Calculated properties

formula  space group  case  method  remark  result  observed
BaZnBr4  P212121  -  r2SCAN+rVV10  -  V/N 33 Å3/atom  -
PbBaF4  #31  no spin  PBE0  -  theoretical direct band gap 6.80 eV; crystal density 6.67 g/cm3  -
ZnMg2BN3  #194  -  DFT-r2SCAN  -  V/N 12 Å3/atom  -
TiBaO3  #100  -  DFT-HSE06  -  theoretical direct band gap 3.58 eV  TiBaO3 (tetragonal, P4mm): smallest direct gap 3.13 eV (single crystal, 298 K, from k^2 extrapolation, optical absorption edge)
In2SrSe4  #66  -  DFT-HSE06  -  theoretical direct band gap 2.70 eV  -
Os2UB2  #139  -  DFT-r2SCAN  -  modulus of rigidity (G) 102 GPa; elastic modulus 233 GPa  -
AlB2-type MgB2  -  +0.8% uniaxial strain along [0001]  DFT-r2SCAN  -  ρ(300 K) 7 uOhm cm  unstrained MgB2 (P6/mmm): resistivity 9.6 μΩ cm (polycrystal, 300 K)
HfZr2N3  #164  -  DFT-PBE  -  V/N 12 Å3/atom  -
Zn3LaN3  #176  -  DFT-HSE06  -  V/N 15 Å3/atom  -
ordered Al0.75Ga0.25P  #8  Vac_P⁰ center (site 2 of 4), 32-atom cell, from the pure elements  DFT-PBE  doubtful: it includes the strain energy of another functional's geometry  ΔE_f 3.6 eV  -
NbTi3N4  #65  -  DFT-PBEsol  -  lowest ω_opt(Γ) (< 0 if imaginary) 160.8 cm-1  -
GaSb, doped with 10^19.35 cm⁻³ Mg, grown at 625 °C with anion share 1 and 10^−2 bar of hydrogen, annealed at 450 °C  -  -  VASP (PBEsol)  -  log₁₀(p/cm⁻³) 19.39; acceptor level E_A 0.0102 eV; log10 of the compensating charge density in cm⁻³ 14.24; dopant chemical potential relative to saturation -0.257 eV  -